Calculated properties

Crystal  Symmetry  Case  Theory  Remark  Result  observed
Cu3AsTe4  Pmn21  -  r²SCAN  -  density of states within about 0.4 eV of the Fermi energy 0.398 states/eV per atom  -
Ca2SO  Pmma  -  WC  -  conduction-band effective mass 0.48 m0  -
orthorhombic SrGaH5  #62  temperature: 300  HSE  -  HSE06 lattice thermal conductivity κ_lat in the c direction at 300 K from the phonon Boltzmann equation 1.11 W/(m K)  -
orthorhombic Sc2W3O12  -  Nb_{W} defect, 8d: 0.14, 0.4, 0.38  r2SCAN with HSE06 band edges  further charges may be stable  number of unpaired electrons in the +2 charge state 1; number of unpaired electrons in the -1 charge state 0.00  -
cubic CdIr2S4  #227  -  r²SCAN  -  nearest-neighbour bond length d(Ir–S) 2.38 Å; nearest-neighbour bond length d(Cd–S) 2.54 Å  -
Y3CuSn2  Pnma  -  r²SCAN  -  formation energy -0.73 eV atom⁻¹  -
monoclinic Ga2S3  Cc  -  r²SCAN  -  static dielectric constant 9.1  Ga2S3 (γ, F-43m): static permittivity = 7.5 (298 K, infrared reflectivity)
trigonal AgPtAsO6  #163  -  r²SCAN  -  oxygen electric field gradient (Vzz) -13.4 ×10²¹ V/m²; ηQ(O) 0.24; absolute value of the nuclear quadrupole coupling constant of oxygen 8.32 MHz; highest NQR transition frequency for O 2.47 MHz  -
Cu(IO3)2  P21  -  r²SCAN  -  hole effective mass along a 35 m0  -
BaPdPbSi2  I4mm  -  GGA-PBEsol  -  lowest zone-centre optic mode frequency (negative when imaginary) 62.60 cm⁻¹  -
monoclinic BaSr5S6  #12  -  GW (G0W0 from r2SCAN)  -  calculated band gap 4.26 eV  -
tetragonal Hf2FeIn  #123  -  r²SCAN  -  c33 170.9 GPa; c44 19.70 GPa; Poisson's ratio (Voigt–Reuss–Hill average) 0.355; aggregate compressional wave velocity VP 3.890 km/s; shear sound speed (polycrystalline) 1.843 km/s; Debye temperature derived from elastic moduli 233.6 K  -
rhombohedral In2ZrI6  #148  -  r²SCAN  -  conduction-band effective mass 1.48 m0  -
cubic Co2PdSe4  #227  -  r²SCAN  -  nearest-neighbour bond length d(Co–Se) 2.38 Å; nearest-neighbour bond length d(Pd–Se) 2.43 Å  -
orthorhombic GaAlNP  #26  (110) facet, slab thickness = 6.1 Å  HISS  -  valence band maximum below the vacuum level 6.51 eV  -
monoclinic HfO2  P21/c  Sn on Hf's site next to interstitial N  HSE  Sn_Hf–N_i(+5) may not be converged  total magnetic moment in charge state +5 0 Bohr magnetons  -
monoclinic Cu5Te6  #12  -  r²SCAN  -  volume 22.3 Å3/atom  -
SrPbP  P4/nmm  at 4.5 GPa  r²SCAN  -  unit-cell parameter a 4.310 Å; c-axis length 8.912 Å; crystal density 6.535 g/cm3; ⟨dNN⟩ 2.660 Å; minimum distance from Pb to its nearest neighbors 2.511 Å; maximum first-shell bond length around lead 2.511 Å  -
filled beta-cristobalite-type CsTaN2  -  -  r²SCAN  -  E_hull 0.0 meV atom⁻¹; cohesive energy (E_coh) 5.68 eV atom⁻¹; crystal density 6.47 g/cm3; formation energy with SOC -1.120 eV atom⁻¹  -
triclinic C13H8Br2ClNO  #2  -  r2SCAN+rVV10  -  absolute value of the nuclear quadrupole coupling constant of nitrogen 3.79 MHz; highest NQR transition frequency for N 2.85 MHz; chlorine electric field gradient (Vzz) 35.2 ×10²¹ V/m²; ηQ(Cl) 0.07; absolute value of the nuclear quadrupole coupling constant of chlorine 69.6 MHz; highest NQR transition frequency for Cl 34.8 MHz  -
LaMg3Co  P21/m  -  r²SCAN  -  unscreened Drude plasma frequency ħω_p 2.42 eV; minimum unscreened plasma energy over polarizations 1.91 eV; lowest plasmon energy 12.75 eV; localized surface plasmon resonance quality factor −ε1/ε2 at 633 nm 0.33; solar absorptance at zero transmittance 36 %; luminous transmittance of a 10 nm thick film 21 %  -
tetragonal La2InBi4  #115  -  r2SCAN+rVV10  -  reflectance (λ = 450 nm) 51 %; reflectance (λ = 550 nm) 52 %; reflectance (λ = 633 nm) 50 %; reflectance (λ = 650 nm) 50 %  -
monoclinic Cs2Ca2NpO6  #12  -  r²SCAN  -  Js 0.054 T  -
monoclinic LiGeTaO5  #15  -  r²SCAN  without LO-TO splitting  highest phonon wavenumber at q = 0 (without LO–TO splitting) 931 cm⁻¹  -
Cu2HgSnTe4  I-42m  +2.25% shear strain between [110] and [001]  MACE-MPA-0 (machine-learned potential)  -  lowest zone-centre optic mode frequency (negative when imaginary) 38.62 cm⁻¹  -
Nd2ThPN5  I4/mcm  -  HSE  4f levels left out  calculated direct band gap 2.21 eV; calculated electronic band gap Eg with SOC included 2.13 eV; calculated direct band gap with SOC 2.19 eV  -
orthorhombic BaAg2ZrS4  #23  -  r2SCAN+rVV10 and r2SCAN  -  elastic stiffness constant C11 82.6 GPa; elastic stiffness constant C12 37.5 GPa; elastic stiffness constant C13 31.0 GPa; elastic stiffness constant C22 57.7 GPa; elastic stiffness constant C23 25.5 GPa; elastic stiffness constant C33 61.9 GPa  -
cubic Fe17Ni12  #217  -  r²SCAN  -  Ni magnetic moment 0.87 Bohr magnetons  -
trigonal La2Pd6Sn  #164  -  r²SCAN  -  N(EF) with SOC 0.63 per eV per atom  -
orthorhombic Cr7C3  -  -  GGA-PBE  -  unit-cell parameter a 4.505 Å; b-axis length 6.898 Å; c-axis length 12.075 Å  a = 4.526, b = 7.01, c = 12.142 Å (diffraction, on the paper's own axes)
orthorhombic MgVO3  #63  start: r²SCAN  spin-polarised G0W0 from r2SCAN  -  r²SCAN-based G₀W₀ offset of the lowest unoccupied d level above the conduction band edge 0.00 eV  -
orthorhombic FeIr3  #44  -  r²SCAN  -  shear modulus 156 GPa; Young modulus 400 GPa; Poisson's ratio (μ) 0.29; crystal density 19 g/cm3; incompressibility K 311 GPa; universal elastic anisotropy (AU) 0.19  FeIr3 (chengdeite, Pm-3m): density = 19.3 g/cm³ (X-ray density)